With PET-OMat-S (machine-learned potential), we obtain for GaAlBAs3 (space group P3m1) a lowest optical phonon frequency at Γ (imaginary shown as negative) of 58.74 1/cm, an average κ_L at 300 K of 20.09 W m⁻¹ K⁻¹, an in-plane (⊥ c) lattice thermal conductivity at 300 K of 21.53 W m⁻¹ K⁻¹, a c-axis lattice thermal conductivity at 300 K of 17.21 W m⁻¹ K⁻¹ and an average lattice thermal conductivity of the isotopically pure crystal at 300 K of 20.36 W m⁻¹ K⁻¹. With PET-OMat-S (machine-learned potential), we obtain for hcp Y a lowest optical phonon frequency at Γ (imaginary shown as negative) of 77.23 1/cm. With DFT-PBEsol, we obtain for MoVC2 (space group R-3m) a lowest optical phonon frequency at Γ (imaginary shown as negative) of 104.2 1/cm. With PET-MAD-S 1.6 (machine-learned potential), we obtain for Nb3WAl2C2 (space group P3m1) a lowest optical phonon frequency at Γ (imaginary shown as negative) of 76.08 1/cm. Calculations on MgCdHf2O6 (space group Pmn21) with PET-OMAD-S (machine-learned potential) yield a lowest optical phonon frequency at Γ (imaginary shown as negative) of -88.20 1/cm. With DFT (LDA), we obtain for CaCu5-type SrCu5 a lowest optical phonon frequency at Γ (imaginary shown as negative) of 84.57 1/cm. With DFT-PBEsol, we obtain for ThRh2Si2 (space group I4/mmm) (biaxial ε_∥ = +1.2%, (100) plane) a lowest optical phonon frequency at Γ (imaginary shown as negative) of 114.4 1/cm. With GFN1-xTB (tight binding), we obtain for B20 CoSi (space group P213) (+2.4% biaxial strain in the (111) plane, other dimensions held) a lowest optical phonon frequency at Γ (imaginary shown as negative) of 145.4 1/cm. With DFT-PBE, we obtain for B2 ScRu (biaxial ε_∥ = +1%, (001) plane) a lowest optical phonon frequency at Γ (imaginary shown as negative) of 203.1 1/cm. With DFT-PBEsol, we obtain for lithium niobite (LiNbO2) (biaxial ε_∥ = -1.5%, (0001) plane) a lowest optical phonon frequency at Γ (imaginary shown as negative) of 73.96 1/cm, an average κ_L at 300 K of 30.98 W m⁻¹ K⁻¹, an in-plane (⊥ c) lattice thermal conductivity at 300 K of 43.56 W m⁻¹ K⁻¹, a c-axis lattice thermal conductivity at 300 K of 5.817 W m⁻¹ K⁻¹ and an average lattice thermal conductivity of the isotopically pure crystal at 300 K of 31.55 W m⁻¹ K⁻¹. With DFT (LDA), we obtain for MoRu2Al (space group Fm-3m) a lowest optical phonon frequency at Γ (imaginary shown as negative) of 161.0 1/cm. Calculations on TaVSi (space group P3m1) with PET-MAD-S 1.6 (machine-learned potential) yield a lowest optical phonon frequency at Γ (imaginary shown as negative) of 145.6 1/cm. With MACE-MPA-0 (machine-learned potential), we obtain for Ta2NbC3 (space group I4/mmm) a lowest optical phonon frequency at Γ (imaginary shown as negative) of 113.0 1/cm. With DFT-r2SCAN, we obtain for SrMg2Si2 (space group P-3m1) a lowest optical phonon frequency at Γ (imaginary shown as negative) of 118.3 1/cm. With DFT (LDA), we obtain for Pb2CdS3 (space group P-3m1) a lowest optical phonon frequency at Γ (imaginary shown as negative) of 52.27 1/cm. Calculations on VO (space group Pm-3m) (on the lattice of NbO) with DFT-PBEsol yield a lowest optical phonon frequency at Γ (imaginary shown as negative) of -84.80 1/cm. Calculations on ordered Mg0.5Zn0.5O (space group P-6m2) ([1-100] axis strained uniaxially by -2%) with DFT-PBEsol yield a lowest optical phonon frequency at Γ (imaginary shown as negative) of 193.0 1/cm. With DFT-PBEsol, we obtain for LuPdSb (space group F-43m) (using the LuNiSb cell parameters) a lowest optical phonon frequency at Γ (imaginary shown as negative) of 175.4 1/cm. With rev-vdW-DF2, we obtain for beta-SnSe (space group Cmcm) (biaxial ε_∥ = +1.6%, (010) plane) a lowest optical phonon frequency at Γ (imaginary shown as negative) of -59.02 1/cm. With DFT-PBEsol, we obtain for PtAgCu2 (space group I-4m2) a lowest optical phonon frequency at Γ (imaginary shown as negative) of 135.0 1/cm, a ρ_ab (phonon-limited, 300 K) of 3.383 μΩ·cm, a phonon resistivity ρ_ph parallel to c at T = 300 K of 3.364 μΩ·cm, an electron-phonon coupling constant λ of 0.128 and an electron mean free path (EMFP) at 300 K of 29.30 nm. With PET-MAD-S 1.6 (machine-learned potential), we obtain for Ag2CdSiSe4 (space group I-4) a lowest optical phonon frequency at Γ (imaginary shown as negative) of 19.25 1/cm. With PET-MAD-S 1.6 (machine-learned potential), we obtain for Hf2TiC3 (space group P-3m1) a lowest optical phonon frequency at Γ (imaginary shown as negative) of 107.6 1/cm. Calculations on alpha-Li3N (biaxial ε_∥ = +0.5%, (0001) plane) with PET-OMAD-S+D3(BJ) (machine-learned potential) yield a lowest optical phonon frequency at Γ (imaginary shown as negative) of -81.94 1/cm. With MACE-MPA-0 (machine-learned potential), we obtain for ordered Ta0.5Nb0.5Ru (space group P4/mmm) a lowest optical phonon frequency at Γ (imaginary shown as negative) of 74.54 1/cm. Calculations on LaYS3 (space group P3m1) ([11-20] axis strained uniaxially by +1%) with DFT-PBEsol yield a lowest optical phonon frequency at Γ (imaginary shown as negative) of 83.25 1/cm. Calculations on 2H-SiC (space group P63mc) (+1.5% equibiaxial strain in (0001), other strain components zero) with DFT-PBEsol yield a lowest optical phonon frequency at Γ (imaginary shown as negative) of 254.1 1/cm. Calculations on KTlO2 (space group R-3m) with DFT-PBEsol yield a lowest optical phonon frequency at Γ (imaginary shown as negative) of 103.6 1/cm, an average κ_L at 300 K of 4.523 W m⁻¹ K⁻¹, an in-plane (⊥ c) lattice thermal conductivity at 300 K of 5.348 W m⁻¹ K⁻¹, a c-axis lattice thermal conductivity at 300 K of 2.873 W m⁻¹ K⁻¹ and an average lattice thermal conductivity of the isotopically pure crystal at 300 K of 4.537 W m⁻¹ K⁻¹. With rev-vdW-DF2, we obtain for KSnP (space group P63mc) a lowest optical phonon frequency at Γ (imaginary shown as negative) of 40.85 1/cm. With DFT-PBEsol, we obtain for double perovskite Ba2ZnMoO6 a lowest optical phonon frequency at Γ (imaginary shown as negative) of 105.5 1/cm, an average κ_L at 300 K of 3.779 W m⁻¹ K⁻¹ and an average lattice thermal conductivity of the isotopically pure crystal at 300 K of 3.812 W m⁻¹ K⁻¹. With DFT-PBEsol, we obtain for TiSiO4 (space group I-4m2) ([110] axis strained uniaxially by +2.4%) a lowest optical phonon frequency at Γ (imaginary shown as negative) of 233.0 1/cm, an average κ_L at 300 K of 20.38 W m⁻¹ K⁻¹, an in-plane (⊥ c) lattice thermal conductivity at 300 K of 20.03 W m⁻¹ K⁻¹, a c-axis lattice thermal conductivity at 300 K of 21.08 W m⁻¹ K⁻¹ and an average lattice thermal conductivity of the isotopically pure crystal at 300 K of 20.50 W m⁻¹ K⁻¹. With DFT-r2SCAN, we obtain for tetragonal TlInSe2 a lowest optical phonon frequency at Γ (imaginary shown as negative) of 13.73 1/cm. Calculations on zinc-blende ZnS (biaxial ε_∥ = +3%, (001) plane) with DFT-PBEsol yield a lowest optical phonon frequency at Γ (imaginary shown as negative) of 264.3 1/cm, an average κ_L at 300 K of 35.21 W m⁻¹ K⁻¹, an in-plane (⊥ c) lattice thermal conductivity at 300 K of 36.35 W m⁻¹ K⁻¹, a c-axis lattice thermal conductivity at 300 K of 32.92 W m⁻¹ K⁻¹ and an average lattice thermal conductivity of the isotopically pure crystal at 300 K of 39.33 W m⁻¹ K⁻¹. Measurements on ZnS (cubic, F-43m) find a thermal conductivity of 27 W/(m K) (single crystal, undoped). Measurements on unstrained ZnS (F-43m) find a thermal conductivity of 27 W/(m K) (300 K). Measurements on unstrained ZnS (zincblende, F-43m) find a thermal conductivity of 26.4 W/(m K) (273 K, natural mineral).